What is the electron affinity of bismuth? It is 0.94 eV. The measured electron affinity of astatine is 2.42 eV. What is the electron affinity of radon? It is zero or negative, since the atom doesn't bind an extra electron. The measured electron affinity of thorium is 0.61 eV.